Calculated properties

Calculations on RaPdCl6 (R-3m) with r2SCAN+rVV10 shifted to the HSE06 gap yield a computed optical absorption onset relative to E_g of 0.47 eV, a threshold energy for direct absorption of 10 per micrometer of 2.37 eV, an optical absorption coefficient for vertical transitions at a wavelength of 589 nm of 0.047 per μm and an ideal solar conversion efficiency of a 0.5 micron thick PV cell without phonon-assisted absorption of 13.7 %.
Calculations on Y4AsS3 (I4/mmm) with DFT-r2SCAN yield a bulk modulus B_0 of 94 GPa.
With PBE0, we obtain for the V_O–H_i center in wurtzite BeO a (1−/3−) thermodynamic transition level above the valence band edge of 8.78 eV.
Calculations on WO2 (Fm-3m) with r2SCAN+U (remark: without LO-TO splitting) yield a highest Γ-point phonon frequency of 625 cm⁻¹.
Experiment gives BaHo2CuO5 (Pnma) a = 12.182, b = 5.663, c = 7.134 Å (diffraction, on the paper's own axes). Calculations on Ho-211 (BaHo2CuO5) with r2SCAN+D4 yield a length of lattice vector a of 12.074 Å, a lattice parameter b of 5.622 Å and a cell length c of 7.085 Å.
With optB86b-vdW, we obtain for SnSi3Ge3C (Cm) (remark: doubtful: it includes the strain energy of another functional's geometry) a mixing energy relative to SnSi6C and SnGe6C in the Cm structure of 29.81 meV atom⁻¹.
Calculations on MgAg4Au5 (P4/mmm) with DFT-r2SCAN yield a worst-axis ρ_0λ of 11.8 ×10⁻¹⁶ Ω m².
Calculations on Li_Zn in ZnBeSe2 (I-42d) with r2SCAN with HSE06 band edges (remark: further charges may be stable) yield a N_unpaired (q = 0) of 1 and a N_unpaired (q = -1) of 0.00.
Calculations on LaTaTe4 (Cmc21) with SG4 (remark: doubtful: it relaxed to a cell whose proportions differ from the given one's by over 8%) yield a computed bandgap energy of 0.00 eV.
With DFT-r2SCAN, we obtain for Ba4Nb2WO12 (R3m) (temperature: 300 K) a κ_ph of 2.1 W/(m·K), an isotope-pure lattice thermal conductivity (LTC) of 2.1 W/(m·K), a lattice thermal conductivity at a grain size of 100 nm of 1.8 W/(m·K), a lattice contribution to the thermal diffusivity of 0.92 mm²/s, a constant-volume heat capacity of 2.33 MJ/(m³ K) and a C_v-weighted anharmonic phonon linewidth as % of frequency of 3.4.
Calculations on V_S[0] (site 4 of 6) in TiSn3S6Se2 (P3m1) (36-atom supercell, referenced to the pure elements) with PET-OMat-S+D3(BJ) (machine-learned potential) yield a defect formation energy of 1.57 eV.
Calculations on TiTa2Mo3 (Cmm2) with WC yield a formation energy from the elements of -0.04 eV/atom.